{"compound": "CrAl3Zn2O8", "space_group": "R-3m, No. 166", "method": "GW (G0W0@r²SCAN)", "theoretical band gap [eV]": 5.1}
{"compound": "AuKS3", "space_group": "C2/c, No. 15", "method": "HSE06", "theoretical band gap [eV]": 2.7}
{"compound": "η-Mn3N2", "space_group": "I4/mmm, No. 139", "system": "FM spin arrangement", "method": "OFR2", "theoretical band gap [eV]": 0.0}
{"compound": "Hg2WO4", "space_group": "C2/c", "method": "HSE06", "theoretical band gap [eV]": 2.8}
{"compound": "Hf5TaC6", "space_group": "C2/m", "system": "(010) surface, 14.6 Å film", "method": "r2SCAN", "theoretical band gap [eV]": 0.0}
{"compound": "BiF3", "space_group": "Cmcm, No. 63", "method": "HSE06", "theoretical band gap [eV]": 6.4}
{"compound": "RbYS2O8", "space_group": "P-3, No. 147", "method": "HSE06", "theoretical band gap [eV]": 7.6}
{"compound": "chalcopyrite SnZnN2", "space_group": "I-42d, No. 122", "method": "PBEsol", "remark": "doubtful: the gap is so narrow that the bands may be crossed or inverted", "theoretical band gap [eV]": 0.0}
{"compound": "GaCoBi2O6", "space_group": "Cm, No. 8", "method": "HSE06", "theoretical band gap [eV]": 2.7}
{"compound": "Ge5Te6", "space_group": "R-3m, No. 166", "method": "MS-B86bl", "theoretical band gap [eV]": 0.0}
{"compound": "Nb2SiTe4", "space_group": "P2_1/c, No. 14", "method": "HSE06", "theoretical band gap [eV]": 0.3, "experiment": "band gap 0.39 eV (monoclinic layered, 77 K, scanning tunnelling spectroscopy)"}
{"compound": "MnCoP4O12", "space_group": "C2/c, No. 15", "method": "HSE06", "theoretical band gap [eV]": 4.8}
{"compound": "HgSn5Se6(010) slab", "space_group": "C2/m, No. 12", "system": "18.8 Å thick", "method": "HSE06", "theoretical band gap [eV]": 0.0}
{"compound": "CuSrK2Cl5", "space_group": "Cmc2_1, No. 36", "method": "r²SCAN+rVV10", "theoretical band gap [eV]": 2.7}
{"compound": "CO2-III", "system": "+1.2% [100] uniaxial strain", "method": "DD-r²SCANH", "theoretical band gap [eV]": 11.9}
{"compound": "wurtz-kesterite ZnCu2GeS4", "method": "HSE06", "theoretical band gap [eV]": 2.0, "experiment": "ZnCu2GeS4 (orthorhombic, Pmn21): band gap 2.04 eV"}
{"compound": "La2MgPbO5", "space_group": "Immm, No. 71", "method": "HSE06", "theoretical band gap [eV]": 2.8}
{"compound": "BeP2S6", "space_group": "I-42d, No. 122", "method": "r2SCAN", "theoretical band gap [eV]": 2.9}
{"compound": "KTl2OsCl8", "space_group": "P2/m", "method": "HSE06", "theoretical band gap [eV]": 0.7}
{"compound": "AgMg31O32", "space_group": "P4/mmm", "method": "r²SCAN0", "theoretical band gap [eV]": 2.9}
{"compound": "orthorhombic Sr2Si", "method": "G0W0 with spin-orbit coupling", "theoretical band gap [eV]": 0.9}
{"compound": "Rb2GeCl5F", "space_group": "I4mm", "method": "HSE06", "theoretical band gap [eV]": 3.8}
{"compound": "β-InSe", "system": "shear strain of +3.38% between the [11-20] and [1-100] directions", "method": "B3LYP", "theoretical band gap [eV]": 1.5, "experiment": "unstrained InSe (P63/mmc): band gap 1.34 eV (12 K, photoluminescence)"}
{"compound": "Cs4US5", "space_group": "I4", "method": "r²SCAN+rVV10", "theoretical band gap [eV]": 1.2}